Calculated properties

crystal; symmetry; case; method; remark; result
WPdRb₂S₄; Fddd; -; r²SCAN+rVV10; -; volume 27.1 Å³ per atom
CaNb2O4; Pbcm; pH: 7; a Pourbaix diagram (r²SCAN, with tabulated energies of ions and oxides); -; "driving force to decompose in water at pH 7 and 1.23 V 0.99 eV per atom; share of its atoms other than O and H that dissolve or leave as gas at pH 7 and 1.23 V 0.00 %; volume of the solids with oxygen that it turns into at pH 7 and 1.23 V, over its own 1.3"
Fe₄HfSb; F4̄3m; -; DFT-r2SCAN; -; "colour CIELAB (L*) 81; colour CIELAB (a*) -2; colour CIELAB (b*) 3; colour CIELAB (C*) 4"
thorium diarsenide; Pnma; -; r²SCAN+SOC; The undoped crystal's own electrons and holes change the coefficient by 10 μV/K or more up to 10²⁰ per cm³ at 300 K, up to 10²⁰ at 600 K and up to 10²⁰ at 900 K, and the second set's often at heavier doping and lower temperature too. Those values hang on the overlap, and on giving electrons and holes the same relaxation time. r2SCAN can close a real gap. HSE06 gives these bands no gap; "undoped Seebeck coefficient with scattering by density of states (300 K) 11 μV/K; undoped Seebeck coefficient with scattering by density of states (600 K) 9 μV/K; undoped Seebeck coefficient with scattering by density of states (900 K) 13 μV/K"
ScYNa₂S₄; P2/m; -; DFT-r2SCAN; -; "electron density of states mass 1.2 m_e; effective density of conduction states at 300 K 3.2e+19 per cm³; distance to the next conduction band 0.08 eV; hole mass 0.88 m_e; hole density of states mass 1.6 m_e; effective density of valence states at 300 K 4.9e+19 per cm³"
Ga₅In₂P₃Sb₄; R3m; -; PET-OMat-S (machine-learned potential); -; bulk modulus 51 GPa
LaB5O9; P21/c; at 300 K; DFT-r2SCAN; -; "frequency below which heat is carried in 100 nm grains (50%) 78 cm-1; frequency below which heat is carried in 100 nm grains (90%) 458 cm-1"
LiHfRhSn; F-43m; -; DFT (LDA); -; lowest optical phonon at the zone centre (negative if imaginary) 158.5 cm⁻¹